PET-MAD-S 1.6 (machine-learned potential) gives triclinic SrK2SiS3Se (space group P1) a bulk modulus K of 26 GPa.
r²SCAN gives monoclinic Zr6As2S (space group C2/m) an unscreened Drude plasma frequency ħω_p of 2.61 eV, a smallest principal Drude plasma energy ħω_p of 2.14 eV, a lowest volume plasmon energy E_p of 18.35 eV, a total solar absorptance of an opaque surface of 45 %, a T_lum (film thickness 10 nm) of 23 % and a hyperbolic bandwidth of 0.00 eV.
r²SCAN+rVV10 predicts that monoclinic AuRuTe4 (space group P2/m) has a ρλ figure of merit along the worst transport axis of 117 ×10⁻¹⁶ Ω m².
AM05 predicts that Ga4BAs5 (space group I-4m2) has a directionally averaged hole effective mass (harmonic mean) of 0.108 m0.
r²SCAN+rVV10 gives monoclinic RbBiCuCl6 (space group C2) a size of the spin moment per copper atom with spin-orbit interaction included of 0.59 μ_B and a total spin magnetic moment with spin-orbit coupling of 1.00 μB per formula unit.
r²SCAN gives hexagonal lanthanum fluoroselenide (space group P-6m2) a static dielectric constant ε_0 of 17.3.
EAM (force field) gives monoclinic Fe2Pd3Ni3 (space group Pm) a bulk modulus K of 151 GPa.
r²SCAN+rVV10 with HSE06 band edges predicts that the point defect Si_Al in trigonal DyAl3Cl12 (space group P3112) (on the 6c site with fractional coordinates (0.03, 0.44, 0.27)) (remark: further charges may be stable) has a ZPL energy for hole capture by the -1 charge state of 3.87 eV, a Franck–Condon shift for hole capture at charge -1 of 1.47 eV, a mean phonon energy ħω for hole capture at q = -1 of 35 meV, a classical barrier for nonradiative hole capture in charge state -1 of 0.98 eV, a peak photon energy emitted if hole capture by the -1 charge state is radiative of 2.40 eV and a PL band width W(300 K) for hole capture by the -1 state of 0.70 eV.
HSE06 gives the neutral point defect Pb_Sn (site 1 of 2) in monoclinic lead metastannate (space group C2/c) (supercell size: 40 atoms) a calculated widest gap in the density of states around E_F of 2.438 eV and a calculated E_LUMO − E_HOMO of 2.438 eV. Measurements on undoped PbSnO3 (Fd-3m) find a band gap of 2.8 eV (powder, UV-vis diffuse reflectance).
HSE06+D3 predicts that monoclinic C4H10Cl2N10Zn (space group C2/c) has a cell volume per atom of 11.0 Å³ per atom. As measured, it has a volume of 11.06 Å³/atom (120 K, diffraction).
r²SCAN+rVV10 gives TlGa13Te20 (space group R3) a cell volume per atom of 31.6 Å³ per atom.
r²SCAN gives hexagonal Y3Mg3PdGe2 (space group P-62m) a DOS at the Fermi level of 0.28 per eV per atom.
r²SCAN gives ZrAl2 (space group P63/mmc) an unscreened Drude plasma frequency ħω_p of 1.82 eV, a smallest principal Drude plasma energy ħω_p of 1.72 eV, a lowest volume plasmon energy E_p of 16.47 eV, a total solar absorptance of an opaque surface of 42 %, a T_lum (film thickness 10 nm) of 17 % and a hyperbolic bandwidth of 0.00 eV.
r²SCAN predicts that orthorhombic BaRh2Sn (space group Pmmn) has a tin 5p occupation number per atom of 2.8 and a centroid of the occupied Sn 5p PDOS (E_F = 0) of -2.87 eV.
LDA predicts that tetragonal MnCoPd2Ni8 (space group I4mm) has a density of states N(E) averaged over approximately E_F ± 0.4 eV of 1.544 states/eV per atom, a spin polarisation in the vicinity of the Fermi level of -38.87 % and a maximum atom-resolved spin moment of 3.158 μ_B.
r²SCAN+U predicts that monoclinic Na3Cr(BO3)(PO4) (space group P21/m) has an electron effective mass along b of 1.4 m0.
r²SCAN gives orthorhombic ZnTeO4 (space group Pbcn) a zinc 3d occupation number per atom of 9.9, a centroid of the occupied Zn 3d PDOS (E_VBM = 0) of -4.32 eV, a tellurium 5s occupation number per atom of 0.7, a centroid of the occupied Te 5s PDOS (E_VBM = 0) of -10.40 eV, a tellurium 5p occupation number per atom of 1.3 and a centroid of the occupied Te 5p PDOS (E_VBM = 0) of -6.34 eV.
r²SCAN+rVV10 gives triclinic C10H19NO6 (space group P1) an E_hull of 200 meV atom⁻¹, a cohesive energy of the solid of 4.39 eV per atom and a density of 1.54 g cm⁻³.
r²SCAN+rVV10 with HSE06 band edges predicts that Ag2BaSnSe4(001) [I222] deposited on BiVO4(010) [C2/c] has a hole barrier from Ag2BaSnSe4 into BiVO4 of 2.53 eV and an electron barrier from BiVO4 into Ag2BaSnSe4 of 0.260 eV.
r²SCAN predicts that cubic Ti2CrIr (space group Fm-3m) has a bulk modulus K of 188 GPa.
r²SCAN+U predicts that tetragonal vanadium(IV) oxide (space group P4/ncc) (evaluated at temperature T = 600 K) has an ω at 50% κ_ph accumulation of 78 1/cm and an ω at 90% κ_ph accumulation of 312 1/cm.
r²SCAN+rVV10 gives monoclinic Y3SnTe2 (space group C2/c) a DOS at the Fermi level of 0.31 per eV per atom.
r²SCAN+rVV10 shifted to the HSE06 gap predicts that CdI2-type zirconium(IV) selenide has a n(0) of 3.22, an optical dielectric constant of 10.3, a 589 nm refractive index of 4.59, an optical anisotropy Δn in the long-wavelength limit of 0.511, a birefringence at 589 nm of 0.832 and an E_onset (direct absorption, α = 1/μm) of 1.86 eV.
r²SCAN+rVV10 with HSE06 band edges predicts that the point defect V_Sn in trigonal SnB2O3F2 (space group P31m) (remark: further charges may be stable) has an ε(-/2-) − E_v of 1.16 eV and an E_c − ε(-/2-) of 4.65 eV.
r²SCAN predicts that SrGa4Sn2 (space group C2/c) has a cell volume per atom of 23.3 Å³ per atom.
r²SCAN gives tetragonal Mg2Bi (space group I4/mmm) a cell volume per atom of 25.1 Å³ per atom.
r²SCAN gives CaLaIn6 (space group P4/mmm) a Ca-site V_zz of -0.18 ×10²¹ V/m², an asymmetry parameter of the electric field gradient at Ca of 0.00, an unsigned quadrupole coupling constant (QCC) of Ca of 0.178 MHz, a Ca NQR frequency ν_NQR (highest line) of 0.038 MHz, a La-site V_zz of 0.84 ×10²¹ V/m² and an asymmetry parameter of the electric field gradient at La of 0.00.
r²SCAN+rVV10 predicts that triclinic PbVF7 (space group P-1) has an electron band mass of 23.00 m0.
r²SCAN gives monoclinic gadolinium disulfide (space group P21/c) (evaluated at temperature T = 600 K) an a-axis lattice thermal conductivity of a single 100 nm grain of 1.1 W/m·K, a κ_L along b in a single 100 nm grain of 1.3 W/m·K and a c-axis κ_ph within one 100 nm crystallite of 1.3 W/m·K.
PET-OMAD-S (machine-learned potential) gives cubic ReO3 (space group Pm-3m) (at 3 GPa) a lowest zone-center optical phonon frequency (negative if imaginary) of 355.4 1/cm.
HSE06 predicts that LaIrSb2 (space group P4/nmm) (remark: without LO-TO splitting) has a highest phonon wavenumber at q = 0 (without LO–TO splitting) of 189 1/cm.
r²SCAN gives tetragonal RhPt3 (space group I4/mmm) a plasma frequency of 7.38 eV, a Fermi velocity v_F (rms) of 4.94 ×10⁵ m/s, an electrical resistivity times electron MFP of 5.24 ×10⁻¹⁶ Ω m², a smallest principal plasma frequency of 6.97 eV, a maximum plasma frequency of 7.58 eV and a ρ × λ (best axis) of 5.01 ×10⁻¹⁶ Ω m².